DFT results

Compound & Space group & System & Functional & Result & expt. \\
\hline
Hf2VAl & #123 & - & r²SCAN & magnitude of the V spin magnetic moment with spin-orbit coupling 1.81 μ_B; total spin mag. moment incl. SO coupling 1.84 μB per formula unit & - \\
CdHf2Mo & #123 & - & r²SCAN & D_calc 11.88 g/cm³; average distance from each atom to its closest neighbor 2.897 Å; lattice parameter a 3.395 Å; c-axis lattice parameter 6.855 Å; average of the 9 shortest interatomic distances from the Hf site 2.963 Å & - \\
BaSrBiAlO6 & #82 & - & r²SCAN & cell volume per atom 13.0 Å^3/atom & - \\
Ca3SiO & #74 & (001) plane strained biaxially by -2% & LDA & computed electronic band gap 0.00 eV & unstrained Ca3SiO (Imma): band gap 0.87 eV (powder, diffuse reflectance) \\
Na3Rh3GeO8 & #166 & - & r2SCAN + spin-orbit coupling & valence-band spin-splitting energy 0.00 meV; spin-splitting parameter α of the valence band 0.00 eV Å; conduction band spin-splitting energy 0.00 meV; CB spin-splitting coefficient α 0.00 eV Å & - \\
ScMg2 & #191 & - & r²SCAN & visible light transmittance of a 10 nm film 38 %; hyperbolic window width 0.00 eV; mean interband ε″ (800–2500 nm) 37 & - \\
Mg3RhGa3 & #12 & - & r²SCAN & elastic tensor component C46 2.4 GPa & - \\
MnPdNi10 & #12 & - & r²SCAN & min. optical phonon freq. at Γ (imag. as negative) 116.1 cm⁻¹ & - \\